Simulation summary

DFT (LDA) gives Cs$_2$HgF$_4$ (space group #139) (-3% biaxial strain in the (001) plane) a lowest zone-centre optic mode frequency (negative when imaginary) of 47.53 cm-1 and an average high-frequency dielectric constant of 2.965.

DFT-PBEsol predicts that TiTaGe2 (space group P4mm) has a lowest zone-centre optic mode frequency (negative when imaginary) of 124.2 cm-1, a phonon-limited basal-plane resistivity at 300 K of 14.55 μΩ-cm, a phonon resistivity ρ$_{ph}$ parallel to c at T = 300 K of 32.79 μΩ-cm, a λ$_e$-ph of 0.443 and an electron MFP at 300 K of 5.891 nm.

DFT-PBEsol predicts that beta-nickel monoaluminide (+0.8% biaxial strain in the (111) plane) has a lowest zone-centre optic mode frequency (negative when imaginary) of 290.4 cm-1.

MACE-MPA-0 (machine-learned potential) gives thorium hexaboride (space group #221) (-1.6% biaxial strain in the (001) plane) a lowest zone-centre optic mode frequency (negative when imaginary) of 150.0 cm-1.

GFN1-xTB (tight binding) predicts that Ga$_2$AlP$_2$As (space group #156) has a lowest zone-centre optic mode frequency (negative when imaginary) of 56.78 cm-1.

PET-OMAD-S (machine-learned potential) predicts that rhombohedral copper scandium oxide has a lowest zone-centre optic mode frequency (negative when imaginary) of 116.3 cm-1.

PET-MAD-S 1.6 (machine-learned potential) predicts that PdCuSnSb (space group #156) has a lowest zone-centre optic mode frequency (negative when imaginary) of 100.1 cm-1.

DFT-PBEsol gives stishovite (silica) (space group #136) a lowest zone-centre optic mode frequency (negative when imaginary) of 216.4 cm-1, a mean κ$_{lat}$ (T = 300 K) of 79.16 W/m·K, an in-plane (⊥ c) lattice thermal conductivity at 300 K of 61.59 W/m·K, a c-axis lattice thermal conductivity at 300 K of 114.3 W/m·K and an average lattice thermal conductivity of the isotopically pure crystal at 300 K of 80.86 W/m·K. When SiO2 (P42/mnm) is measured, the thermal conductivity is 80 W/(m K) (single crystal, 295 K, time-domain thermoreflectance).

DFT (LDA) gives rocksalt lanthanum monotelluride (-4.5% biaxial strain in the (111) plane) a lowest zone-centre optic mode frequency (negative when imaginary) of 160.5 cm-1.

DFT (r2SCAN) predicts that TiHfCP (space group P4/mmm) has a lowest zone-centre optic mode frequency (negative when imaginary) of -117.0 cm-1.

PET-OMAD-S (machine-learned potential) predicts that Au2AgIn (space group P3m1) has a lowest zone-centre optic mode frequency (negative when imaginary) of 51.51 cm-1.

DFT (r2SCAN) gives SrAl$_2$Ga$_2$ (space group #164) a lowest zone-centre optic mode frequency (negative when imaginary) of 98.04 cm-1.